monoclinic K2IrO4 in C2/m by DFT-HSE06 => calculated band-gap energy 1.44 eV
CsPbAsBr6 in P312 by r²SCAN+rVV10 => ΔEf -0.97 eV atom⁻¹
ScNbO4 in F-43m by DFT-r2SCAN => frequency of the lowest Γ-point optical mode (negative values denote imaginary frequencies) 44.28 cm^-1, direction-averaged optical dielectric constant 2.415, n∞ (orientational average) 1.554, birefringence Δn (ne − no) 0.000
tetragonal Mg2Ir4In2B in I4/mmm by DFT-r2SCAN => shear modulus 65.9 GPa, Young's modulus (Y) 175 GPa, Poisson's coefficient ν 0.33, mass density 12.8 g/cm^3, hydrostatic bulk modulus 169 GPa, AU 0.88
tetragonal Tl2VSCl5 in I4mm by DFT-PBEsol => volume per atom 24.0 Å³/atom
monoclinic NbAu3Ni in C2/c by N12 (remark: doubtful: it includes the strain energy of another functional's geometry) => ΔEf -0.04 eV atom⁻¹
orthorhombic Hf2CrMoN2 in Amm2 by DFT-PBEsol => ΔEf -0.89 eV atom⁻¹
monoclinic Rb2LaInBr6 in P2_1/c by r²SCAN+rVV10 => VBM-referenced center of mass of the occupied In 5s partial DOS -2.23 eV, indium 5p occupation number per atom 0.9, bromine 4p occupation number per atom 5.5, VBM-referenced center of mass of the occupied Br 4p partial DOS -2.19 eV
Sm3Ru2Ge2 in Pbcm by DFT-r2SCAN => CIELAB lightness L* 79, a* 0.00, b* coordinate in CIELAB colour space 1, chroma (C*ab) 1
tetragonal BaAg3Si in P4/nmm by DFT-r2SCAN => imaginary dielectric function ε2 (interband only) at 3 eV 7.6, imaginary dielectric function ε2 (interband only) at 5 eV 4.8
orthorhombic YSc2IO8 in Cmmm by DFT-r2SCAN => formation energy relative to the convex hull 34 meV per atom, cohesion energy 5.54 eV atom⁻¹, mass density 4.78 g/cm^3, spin-orbit-corrected formation energy per atom -2.517 eV atom⁻¹
orthorhombic Ca2SnS4 in Pnma by DFT-HSE06 => high-frequency dielectric constant 4.25, index of refraction 2.06, birefringence 0.127, reflectance R (hν < Eg) 0.120, αe 23.0 Å³ per formula unit
tetragonal Rb3Nb(O2)4 in I-42m by DFT-r2SCAN => rms thermal displacement of Rb atoms parallel to c at 298 K 0.201 angstrom, rms thermal displacement of Rb atoms normal to the c axis at 298 K 0.138 angstrom, rms thermal displacement of Nb atoms parallel to c at 298 K 0.106 angstrom, rms thermal displacement of Nb atoms normal to the c axis at 298 K 0.099 angstrom, rms thermal displacement of O atoms parallel to c at 298 K 0.144 angstrom, rms thermal displacement of O atoms normal to the c axis at 298 K 0.142 angstrom
fluorite-type SrCl2 in Fm-3m by r²SCAN+rVV10 and r²SCAN => dimensionless Fröhlich hole–phonon coupling constant 5.70, mean energy of the longitudinal polar phonons 29 meV
hexagonal Sr2IrIn3 in P6_3/mmc by DFT-r2SCAN => 11 component of the elastic stiffness tensor in Voigt notation 96.9 GPa, 12 component of the elastic stiffness tensor in Voigt notation 34.1 GPa, 13 component of the elastic stiffness tensor in Voigt notation 40.4 GPa, 33 component of the elastic stiffness tensor in Voigt notation 141 GPa, 44 component of the elastic stiffness tensor in Voigt notation 44.1 GPa
monoclinic CH7N7O4 in Pc by r²SCAN+rVV10 => volume per atom 8.8 Å³/atom [lab value: volume 9.59 Å³/atom (293 K, diffraction)]
Ni2O(SO4) in I41/amd by r²SCAN+U => magnetic moment 0.00 Bohr magnetons per atom
tetragonal YIr2Si2 in P4/nmm, 193Ir Mössbauer spectrum by DFT-r2SCAN => average Mössbauer isomer shift (IS) referenced to iridium metal 0.71 mm/s
orthorhombic InCl2 in Pnna by r²SCAN + SOC => valence-band spin splitting 0.00 meV, spin-splitting coefficient αVB 0.00 eV Å, conduction-band spin splitting 0.00 meV, CB spin-splitting coefficient α 0.00 eV Å
orthorhombic C3H3IO2 in Cmce, at 0.5 GPa by r²SCAN+rVV10 => electron band mass 1.84 m0
Rb2HgO2 in I4/mmm, (110) surface, 5.8 Å film by HSE12s+SOC => calculated minimum vertical band gap 3.597 eV
Sr3GeO5 in P-43m, neutral Ge vacancy, 36-atom cell by r²SCAN+D3(BJ)-ATM => total magnetization of the cell 4 Bohr magnetons, maximum local spin moment 0.699 Bohr magnetons
orthorhombic Y2CuGe4 in Amm2 by DFT-r2SCAN => volume per atom 19.6 Å³/atom
tetragonal CaIrFeGe2 in I-4m2, (100) surface, 4.1 Å film by DFT-HSE06 (remark: doubtful) => electron work function 3.82 eV